Calculated properties

Crystal; Symmetry; System; observed; Functional; Remark; Result
HfPd6Sb; P4/mmm; -; -; DFT-r2SCAN; -; states at Fermi level with spin-orbit coupling 0.47 per eV per atom
alpha-Al2O3; R-3c; interstitial Si; -; r2SCAN with HSE06 band edges; -; "transition level above valence band (+2/0) 6.02 eV; transition level below conduction band (+2/0) 2.07 eV; transition level above valence band (-2/-4) 8.08 eV; transition level below conduction band (-2/-4) 0.01 eV"
ordered CdSiAs1.5P0.5; C2; -; -; DFT-r2SCAN; -; "mean phonon frequency (Cd) 100 cm-1; mean phonon frequency (Si) 336 cm-1; mean phonon frequency (As) 177 cm-1; mean phonon frequency (P) 295 cm-1"
ZnSc2S4; Pnma; -; ZnSc2S4 (Fd-3m): optical gap = 2.1 eV (at 300 K, by optical measurement), band gap = 2.07 eV (powder, diffuse reflectance); DFT-HSE06; -; "calculated least direct gap 2.69 eV; calculated band gap with spin-orbit coupling 2.67 eV"
Ag4InGa; C2/m; -; -; DFT-r2SCAN; elastically unstable; "elastic constant (C11) 127 GPa; elastic constant (C12) 64.9 GPa; elastic constant (C13) 75.5 GPa; elastic constant (C22) 138 GPa; elastic constant (C23) 63.3 GPa; elastic constant (C33) 88.7 GPa"
ordered Hf0.625Zr0.375; Pmm2; -; -; DFT-r2SCAN; -; "plasma frequency 3.82 eV; rms Fermi velocity 4.41 ×10⁵ m/s; resistivity times mean free path 15.5 ×10⁻¹⁶ Ω m²; lowest plasma frequency 3.41 eV; highest plasma frequency 4.07 eV; resistivity times mean free path along best axis 12.7 ×10⁻¹⁶ Ω m²"
SrCu3Ru4O12; Im-3; -; -; DFT-HSE06; -; calculated band gap 0.41 eV
B1 indium nitride; -; free holes; -; r2SCAN + SOC; The undoped crystal's own electrons and holes change the coefficient by 10 μV/K or more up to 10¹⁹ per cm³ at 600 K and up to 10²⁰ at 900 K, and the second set's often at heavier doping and lower temperature too. Those values, of which some even have their sign reversed, hang on the gap, and on giving electrons and holes the same relaxation time. r2SCAN usually makes a gap too narrow. HSE06 gives these bands a gap of 0.96 eV; "Seebeck coefficient at 300 K (doping 1e+18 per cm³) 772 μV/K; Seebeck coefficient at 300 K (doping 1e+19 per cm³) 575 μV/K; Seebeck coefficient at 300 K (doping 1e+20 per cm³) 376 μV/K; Seebeck coefficient at 300 K (doping 1e+21 per cm³) 179 μV/K"
Ca2LaBiO6; C2/m; keeping the Ca2LaNbO6 lattice; -; DFT-PBEsol; -; "lowest optical phonon at the zone centre (negative if imaginary) -90.23 cm⁻¹; mean electronic relative permittivity 4.585; long-wavelength refractive index (mean over directions) 2.141"
Ba2CdAs2; Cmc21; electrons; -; HSE06 + SOC; -; "Seebeck coefficient at 900 K (doping 1e+18 per cm³) -436 μV/K; Seebeck coefficient at 900 K (doping 1e+19 per cm³) -249 μV/K; Seebeck coefficient at 900 K (doping 1e+20 per cm³) -118 μV/K"
yttrium chromate(V); P2_1/c; -; -; r2SCAN+U shifted to the HSE06 gap; -; "calculated onset above band gap 0.08 eV; onset of direct absorption at 10 per μm 2.57 eV; direct absorption at 589 nm 0.00 per μm; efficiency of an ideal solar cell 0.5 μm thick by direct absorption 12.3 %"
YSeCl; Pmmn; -; -; r2SCAN+rVV10; -; "energy above hull 11 meV/atom; cohesive energy 5.20 eV/atom; density 3.94 g/cm³"
VNiSi; Pnma; +2.4% uniaxial strain along [001]; -; MACE-MPA-0 (machine-learned potential); -; volume 12.3 Å³ per atom
pavonite (AgBi3S5); -; -; -; DFT-r2SCAN; -; elastic constant (C46) 0.4 GPa
RhNiSi3Ge; P2_1/m; -; -; PET-OMat-S (machine-learned potential); -; "shear modulus (Hill average) 22.87 GPa; Young's modulus (Hill average) 65.04 GPa; highest zone-centre vibration of the computed cell 357.5 cm⁻¹; energy relative to the Pm order -1.320 meV/atom; Poisson's ratio (Hill average) 0.422; longitudinal speed of sound in a polycrystal 5.349 km/s"
Mg2PdAl3; R-3m; (11-20) facet; -; DFT-r2SCAN; -; work function 4.22 eV
Ca3Ag2Ga9; Immm; -; -; DFT-r2SCAN; -; "width of hyperbolic range 0.00 eV; mean interband ε2 from 800 to 2500 nm 38"
Cs2RbSb2Cl9; P-3m1; -; -; r2SCAN+rVV10; -; "elastic constant (C11) 25.0 GPa; elastic constant (C12) 10.2 GPa; elastic constant (C13) 10.0 GPa; elastic constant (C33) 32.2 GPa; elastic constant (C44) 8.2 GPa; elastic constant (C14) 0.0 GPa"
MgIr3; Imm2; -2.25% isotropic strain within the (001) plane; -; vdW-DF-cx; -; volume 14.0 Å³ per atom
ordered Mg0.5Zn0.5SnAs2; I-4; C incorporated on the As sublattice, growth conditions most conducive to defect formation; -; r2SCAN+rVV10 with HSE06 band edges; -; formation energy with Fermi level in mid gap 2.71 eV
CaPdAuSi2; I-4m2; -; -; DFT-r2SCAN; -; "mean Bader basin volume (Ca) 13.3 Å³; mean Bader basin volume (Pd) 20.1 Å³; mean Bader basin volume (Au) 23.3 Å³; mean Bader basin volume (Si) 16.7 Å³"
InAl2As3; Cc; -; -; r2SCAN + SOC; -; "valence split off energy 0.31 eV; valence spin splitting 0.00 meV; valence spin splitting coefficient α 0.06 eV Å; conduction spin splitting 0.00 meV"
Zn2MoO4(SeO3); P2_1; -; -; DFT-r2SCAN; signs depend on the cell's orientation; "piezoelectric strain coefficient (d34) -2.5 pC/N; piezoelectric strain coefficient (d36) 5.2 pC/N"
ScCoAl5; P4/mmm; at 300 K; -; DFT-r2SCAN; -; "frequency below which heat is carried (50%) 113 cm-1; frequency below which heat is carried (90%) 248 cm-1"